With DD-RSH-CAM+SOC, we obtain for BBaBiS4 (space group C2/m) a theoretical lowest direct band-gap energy E_dir of 3.104 eV. Experiment gives BBaBiS4 (C2/m) a band gap of 2.34 eV (experimental value quoted from Geng et al.).
Calculations on the oxygen self-interstitial (O_i) in AuClO3Se (space group P-1) (reservoirs: phases into which the host would decompose) with r2SCAN+rVV10 with HSE06 band edges (remark: further charges may be stable) yield an energy of defect formation with the Fermi level at the gap centre of 2.01 eV.
Calculations on O2SeY2 (space group P-3m1) (temperature: 300) with DFT-HSE06 yield a lattice thermal conductivity along the c axis at 300 K (BTE, HSE06) of 12.86 W m⁻¹ K⁻¹.
Calculations on Ag2Ga6Mg (space group P6/mmm) with DFT-r2SCAN yield an average Bader volume of Mg of 6.7 Å³, an average Bader volume of Ag of 18.5 Å³ and an average Bader volume of Ga of 19.4 Å³.
With DFT-r2SCAN, we obtain for LaO3Tm (space group Pnma) a La-projected ⟨ωph⟩ of 130 cm-1, a Tm-projected ⟨ωph⟩ of 147 cm-1 and an O-projected ⟨ωph⟩ of 367 cm-1.
With DFT-r2SCAN, we obtain for Mn2O3Pr2Se2 (space group I4/mmm) a phonon cut-off frequency ν_max of 545 cm-1, a highest zone-center longitudinal optical phonon frequency of 530 cm-1, an average phonon frequency ⟨ω⟩ of 219 cm-1, a TD derived from the average phonon frequency of 420 K, a widest gap in the phonon density of states of 0 cm-1 and a ZPVE of 40.7 meV atom⁻¹.
Calculations on marcasite-type RuTe2 with DFT-HSE06 yield a theoretical bandgap of 1.08 eV. Measurements on RuTe2 (phase not stated) find a band gap of 0.25 eV (thermal gap).
Calculations on HfVRh4Zn2 (space group P4/mmm) with DFT-r2SCAN yield a 450 nm reflectance of 56 %, a 550 nm reflectance of 49 %, a 633 nm reflectance of 49 % and a 650 nm reflectance of 50 %.
Calculations on Ti2RhAu (space group P4/mmm) with DFT-r2SCAN yield a V/N of 15.6 Å^3/atom.
With DFT-r2SCAN, we obtain for WPt6Ga (space group P4/mmm) a W 5d electron count per atom (filled states) of 4.7, a band center ε_5d − EF of occupied W states of -4.22 eV, a Pt 5d electron count per atom (filled states) of 8.9, a band center ε_5d − EF of occupied Pt states of -4.12 eV, a Ga 4s electron count per atom (filled states) of 1.3 and a band center ε_4s − EF of occupied Ga states of -7.53 eV.
With DFT-HSE06, we obtain for F6FeV (space group R-3) (+1% isotropic strain within the (0001) plane) a total magnetic moment per atom of 0.38 Bohr magnetons per atom.
With MACE-MPA-0 (machine-learned potential), we obtain for HfMnNiTi (space group P4mm) (in the unit cell of HfTiMnRh) (remark: without LO-TO splitting) a highest optical phonon frequency at Γ of 244 cm-1.
Calculations on C18H10Cl2N2O2 (space group P-1) with r2SCAN+rVV10 yield an E_above_hull of 276 meV atom⁻¹, an E_coh of 5.42 eV/atom and a theoretical density of 1.72 g/cm^3.
Calculations on CaLaRh2 (space group P4/mmm) with DFT-r2SCAN yield a modulus of the lanthanum nuclear quadrupole coupling e²Qq/h of 4.90 MHz, a maximum lanthanum nuclear quadrupole resonance (NQR) frequency of 1.05 MHz, a Vzz at the Rh nucleus of -5.41 ×10²¹ V/m² and an EFG asymmetry (Rh) of 0.32.
Calculations on As2O8Sr3 (space group P21/c) with DFT-r2SCAN yield a Vzz at the As nucleus of -1.46 ×10²¹ V/m², an EFG asymmetry (As) of 0.94, a modulus of the arsenic nuclear quadrupole coupling e²Qq/h of 11.0 MHz and a maximum arsenic nuclear quadrupole resonance (NQR) frequency of 6.24 MHz.
With DFT-r2SCAN, we obtain for Zr2IrZn (space group P21/m) a bulk elastic modulus of 136 GPa.
With PBEsol+D3, we obtain for CaF6Rb2Zn (space group Fm-3m) a theoretical lowest direct band-gap energy E_dir of 5.787 eV.
With DFT-PBEsol, we obtain for Ag3Zn (space group Fm-3m) a mean density of states in a window of roughly ±0.2 eV centred on EF of 0.276 states/eV per atom, a Fermi-surface average of vF of 13.55 10⁵ m/s, an elastic constant C11 of 112.6 GPa, an elastic constant C12 of 118.4 GPa and an elastic constant C44 of 54.09 GPa.
With DFT-HSE06, we obtain for AsCuSSi (space group R3m) a theoretical lowest direct band-gap energy E_dir of 1.219 eV and a directionally averaged hole effective mass (harmonic mean) of 0.373 mₑ.
Calculations on Ga2O (space group P21/c) with DFT-r2SCAN yield a theoretical bandgap of 0.00 eV.
With DFT-r2SCAN, we obtain for FeLaSi (space group P4/nmm) a bulk elastic modulus of 63 GPa.
Calculations on Eu3Ni6Si2 (space group Im-3m) with DFT-r2SCAN yield a N(EF) of 0.63 per eV per atom.
With MS-PBEl, we obtain for germanium on the gold site (Ge_Au) in A15 AuV3 (on 1 of 8 sublattice sites) a mean density of states in a window of roughly ±0.4 eV centred on EF of 1.205 states/eV per atom.
With TM, we obtain for Ag2NaTe2Tl (space group P-3m1) a V/N of 26.3 Å^3/atom.
With DFT-r2SCAN, we obtain for La2Ni3Ge (space group P-6m2) a volume scaling exponent of the magnetic moment of 2.89 and a bulk modulus −V(∂P/∂V) of 90.2 GPa.
Calculations on Nd2OSeF2 (space group P63/m) with DFT-r2SCAN yield an electron DOS mass mde of 1.3 mₑ, an effective conduction band density of states (300 K) of 3.8e+19 cm⁻³, an energy difference between the first and second conduction bands of 0.12 eV, a hole effective mass of 3.7 mₑ, a density of states effective mass of holes of 7.2 mₑ and an effective valence band density of states (300 K) of 4.9e+20 cm⁻³.
Calculations on Pd2ScZr2 (space group P4/mbm) with DFT-r2SCAN yield a 450 nm reflectance of 42 %, a 550 nm reflectance of 56 %, a 633 nm reflectance of 61 % and a 650 nm reflectance of 61 %.
Calculations on Cs3Sc3TiS8 (space group R-3m) with r2SCAN+rVV10 yield an E_above_hull of 47 meV atom⁻¹, an E_coh of 4.89 eV/atom and a theoretical density of 3.56 g/cm^3.
With r2SCAN+rVV10, we obtain for C11H14Cl2N2Sn (space group P-1) a N 2p electron count per atom (filled states) of 3.8, a DOS-weighted average of E − E_VBM over occupied N 2p states of -5.06 eV, a H 1s electron count per atom (filled states) of 0.7, a DOS-weighted average of E − E_VBM over occupied H 1s states of -5.91 eV, a Sn 5s electron count per atom (filled states) of 1.1 and a DOS-weighted average of E − E_VBM over occupied Sn 5s states of -6.45 eV.
With r2SCAN+rVV10, we obtain for Cs2PtI2Br4 (space group I4/mmm) an energy spacing of the two uppermost valence bands of 0.00 eV.
Calculations on GeHfHgO5 (space group C2/c) with DFT-r2SCAN yield a hole effective mass at 5° from the a* axis of 2.2 mₑ, an effective hole mass parallel to b of 4.2 mₑ and a hole band mass in a direction inclined at 5° to [001] of 8.0 mₑ.
With r2SCAN+rVV10 shifted to the HSE06 gap, we obtain for K2LaPrS4 (space group P2/m) a refractive index extrapolated to infinite wavelength of 2.16, an electronic contribution to the dielectric constant of 4.65, a 589 nm refractive index of 2.26, a long-wavelength refractive-index anisotropy of 0.119, a Δn at 589 nm of 0.149 and an Abbe number of 14.